First-principles data

ScSbO$_{3}$ (C2/c) was studied in HSE06, where its calculated smallest direct gap equals 4.19 eV, its calculated E$_{g}$^SOC equals 4.10 eV and its calculated direct gap E$_{g}$,dir with spin-orbit coupling included equals 4.17 eV.

Na$_{6}$O(PO$_{4}$)Cl (F$\bar{4}$3m) was studied in HSE06, where its calculated smallest direct gap equals 4.08 eV and its calculated E$_{g}$^SOC equals 4.03 eV.

Rb$_{2}$Zn(CO$_{3}$)$_{2}$ (C2/m) was studied in r2SCAN, where its calculated smallest direct gap equals 3.58 eV.

Within GW (G0W0@HSE06), FeSi-type RuSi is found to have a calculated smallest direct gap of 0.74 eV, a renormalisation factor Z at the valence-band maximum of 0.78, a CBM quasiparticle weight Z of 0.76, a calculated E$_{g}$^SOC of 0.52 eV and a calculated direct gap E$_{g}$,dir with spin-orbit coupling included of 0.66 eV. As measured, it has a band gap of 0.31 eV (activated resistivity) and a band gap of 0.26 eV (electrical transport).

Within HSE06, C$_{12}$H$_{19}$NO$_{6}$ (P2$_{1}$) is found to have a calculated smallest direct gap of 5.09 eV and a calculated E$_{g}$^SOC of 5.09 eV.

TlAu3O6 (C2/m) was studied in HSE06, where its calculated smallest direct gap equals 2.57 eV, its calculated E$_{g}$^SOC equals 2.48 eV and its calculated direct gap E$_{g}$,dir with spin-orbit coupling included equals 2.54 eV.

Within HSE06, Al$_{2}$Se$_{2}$ICl (Cm) is found to have a calculated smallest direct gap of 2.82 eV, a calculated E$_{g}$^SOC of 2.71 eV and a calculated direct gap E$_{g}$,dir with spin-orbit coupling included of 2.71 eV.

BaCoNpO$_{5}$ (C2/c) was studied in HSE06, where its calculated smallest direct gap equals 3.11 eV.

Ba$_{3}$GeS$_{5}$ (Pnma) (on the r2SCAN+rVV10 structure) was studied in an optimally tuned hybrid with spin-orbit coupling, where its calculated smallest direct gap equals 3.99 eV. Experiment gives it a band gap of 3.0 eV (orthorhombic, single crystal).

6H-RbMgH$_{3}$ was studied in HSE06, where its calculated smallest direct gap equals 3.97 eV.

Sr$_{2}$LaAgTe$_{4}$ (P2/m) was studied in HSE06, where its calculated smallest direct gap equals 1.58 eV, its calculated E$_{g}$^SOC equals 1.15 eV and its calculated direct gap E$_{g}$,dir with spin-orbit coupling included equals 1.33 eV.

Within HSE06, C$_{8}$H$_{4}$MnO$_{4}$ (P2/c) is found to have a calculated smallest direct gap of 3.50 eV.

VIrSi (F$\bar{4}$3m) was studied in r2SCAN, where its calculated smallest direct gap equals 1.24 eV and its calculated E$_{g}$^SOC equals 0.39 eV.

ZrC5H5Br3 (P-1) was studied in HSE06, where its calculated smallest direct gap equals 3.44 eV and its calculated E$_{g}$^SOC equals 3.34 eV.

AgOs2F12 (P-1) was studied in HSE06, where its calculated smallest direct gap equals 0.66 eV.

LiBiI4 (P2/m) was studied in HSE06, where its calculated smallest direct gap equals 2.67 eV, its calculated E$_{g}$^SOC equals 1.72 eV and its calculated direct gap E$_{g}$,dir with spin-orbit coupling included equals 1.73 eV.

Cs$_{5}$ReO$_{6}$ (C2/m) was studied in HSE06, where its calculated smallest direct gap equals 3.64 eV, its calculated E$_{g}$^SOC equals 3.57 eV and its calculated direct gap E$_{g}$,dir with spin-orbit coupling included equals 3.61 eV.

BiSbSeBr (R$\bar{3}$m) was studied in HSE06, where its calculated smallest direct gap equals 0.53 eV and its calculated E$_{g}$^SOC equals 0.00 eV.

Within HSE06, C$_{3}$H$_{12}$Li$_{2}$N$_{6}$O$_{7}$S (C2/c) is found to have a calculated smallest direct gap of 7.10 eV and a calculated E$_{g}$^SOC of 7.10 eV.

Rb$_{5}$AuH$_{4}$ (C2/m) was studied in HSE06, where its calculated smallest direct gap equals 3.19 eV, its calculated E$_{g}$^SOC equals 3.12 eV and its calculated direct gap E$_{g}$,dir with spin-orbit coupling included equals 3.12 eV.

Within HSE06, MnV$_{3}$S$_{8}$ (P6$_{3}$mc) is found to have a calculated smallest direct gap of 0.18 eV.

TlAgSe (Pnma) was studied in HSE06, where its calculated smallest direct gap equals 1.22 eV.

PdNpI$_{6}$ (C2/m) was studied in r²SCAN+rVV10, where its calculated smallest direct gap equals 0.93 eV and its calculated E$_{g}$^SOC equals 0.79 eV.

In$_{2}$Ga$_{4}$O$_{9}$ (P$\bar{3}$c1) was studied in r2SCAN, where its calculated smallest direct gap equals 2.76 eV.

Within HSE06, orthorhombic PdS$_{2}$ (on the r2SCAN+rVV10 structure) is found to have a calculated smallest direct gap of 1.73 eV.

Within HSE06, C$_{20}$H$_{34}$N$_{4}$O$_{18}$U$_{2}$ (P$\bar{1}$) is found to have a calculated smallest direct gap of 3.05 eV, a calculated E$_{g}$^SOC of 2.85 eV and a calculated direct gap E$_{g}$,dir with spin-orbit coupling included of 2.85 eV.

Within r2SCAN, wadeite-type Rb$_{2}$TiSi$_{3}$O$_{9}$ is found to have a calculated smallest direct gap of 3.77 eV.

Within HSE06, K$_{2}$CeO$_{3}$ (C2/m) is found to have a calculated smallest direct gap of 4.21 eV and a calculated E$_{g}$^SOC of 4.13 eV.

Ca$_{2}$CuO$_{2}$F$_{2}$ (I4/mmm) was studied in HSE06, where its calculated smallest direct gap equals 3.55 eV.

Within HSE06, Ag$_{2}$PdRuF$_{8}$ (P$\bar{1}$) is found to have a calculated smallest direct gap of 2.21 eV.

Within HSE06, Tl3Ac2PuSe6 (C2/m) is found to have a calculated smallest direct gap of 2.38 eV.

LiScW$_{2}$O$_{8}$ (C2/c) was studied in HSE06, where its calculated smallest direct gap equals 4.97 eV.